rhombohedral Pb3I2Cl4 in No. 166 was studied in DFT (r2SCAN), where its electronic permittivity by r2SCAN equals 4.76.

Within DFT (r2SCAN), RbAgTe in Pnma is found to have an electronic permittivity by r2SCAN of 7.00.

Within DFT (r2SCAN), monoclinic TlRbC4O4 in No. 8 is found to have an electronic permittivity by r2SCAN of 3.19.

Within DFT (r2SCAN), monoclinic gallium(III) oxide is found to have an electronic permittivity by r2SCAN of 3.76. As measured, Ga2O3 (C2/m) has an electronic permittivity of 3.57 (β).

monoclinic NaK2BP2 in No. 12 was studied in DFT (r2SCAN), where its electronic permittivity by r2SCAN equals 4.14.

Within DFT (r2SCAN), tetragonal magnesium fluorosilicate in No. 102 is found to have an electronic permittivity by r2SCAN of 1.92.

Within DFT (r2SCAN), tetragonal PdK3H3 in No. 127 is found to have an electronic permittivity by r2SCAN of 3.68.

rhombohedral Ba3B2Se6 in No. 167 was studied in DFT (r2SCAN), where its electronic permittivity by r2SCAN equals 4.83.

orthorhombic BiCaNa in No. 62 was studied in DFT (r2SCAN), where its electronic permittivity by r2SCAN equals 9.83.

Within DFT (r2SCAN), TlCaCl3 in Cmcm is found to have an electronic permittivity by r2SCAN of 3.37.

Within DFT (r2SCAN), tetragonal Nb3Pb2CsO10 in No. 123 is found to have an electronic permittivity by r2SCAN of 5.10.

Within DFT (r2SCAN), tetragonal LuBaF5 in No. 123 is found to have an electronic permittivity by r2SCAN of 2.58.

Within DFT (r2SCAN), monoclinic cesium tetrafluoroarsenate(III) in No. 4 is found to have an electronic permittivity by r2SCAN of 2.16.

Within DFT (r2SCAN), scheelite-type silver pertechnetate in No. 88 is found to have an electronic permittivity by r2SCAN of 5.12.

Within DFT (r2SCAN), KTaO3 in Pm-3m is found to have an electronic permittivity by r2SCAN of 4.90. As measured, KTaO3 (Pm-3m) has an electronic permittivity of 4.592.

Within DFT (r2SCAN), defect chalcopyrite mercury thiogallate is found to have an electronic permittivity by r2SCAN of 6.07.

tetragonal MgCaSi2P4 in No. 82 was studied in DFT (r2SCAN), where its electronic permittivity by r2SCAN equals 8.69.

Within DFT (r2SCAN), monoclinic TaBiSr2O6 in No. 12 is found to have an electronic permittivity by r2SCAN of 5.00.

double perovskite NbScBa2O6 in No. 225 was studied in DFT (r2SCAN), where its electronic permittivity by r2SCAN equals 4.76.

Within DFT (r2SCAN), TlCl in I41/amd is found to have an electronic permittivity by r2SCAN of 4.74. Experiment gives TlCl (Pm-3m) an electronic permittivity of 4.76 (293 K).

tetragonal MgRb2Br4 in No. 139 was studied in DFT (r2SCAN), where its electronic permittivity by r2SCAN equals 2.78.

Within DFT (r2SCAN), RbLi2F3 in Pbcn is found to have an electronic permittivity by r2SCAN of 2.01.

Within DFT (r2SCAN), tetragonal silver aluminium selenide in No. 115 is found to have an electronic permittivity by r2SCAN of 6.12.

rhombohedral CoLaH6 in No. 166 was studied in DFT (r2SCAN), where its electronic permittivity by r2SCAN equals 6.50.

triclinic Be3P4O13 in No. 1 was studied in DFT (r2SCAN), where its electronic permittivity by r2SCAN equals 2.32.

Within DFT (r2SCAN), orthorhombic Ba2GeS4 in No. 62 is found to have an electronic permittivity by r2SCAN of 4.82.

Within DFT (r2SCAN), orthorhombic LiGe2N3 in No. 36 is found to have an electronic permittivity by r2SCAN of 4.82.

Within DFT (r2SCAN), rhombohedral potassium bromate in No. 160 is found to have an electronic permittivity by r2SCAN of 2.80.

tetragonal AuKTe2 in No. 127 was studied in DFT (r2SCAN), where its electronic permittivity by r2SCAN equals 9.52.

Within DFT (r2SCAN), NaTlO in P21/m is found to have an electronic permittivity by r2SCAN of 5.45.

Within DFT (r2SCAN), monoclinic K2P4O11 in No. 5 is found to have an electronic permittivity by r2SCAN of 2.11.

monoclinic zirconium pyroarsenate in No. 4 was studied in DFT (r2SCAN), where its electronic permittivity by r2SCAN equals 2.92.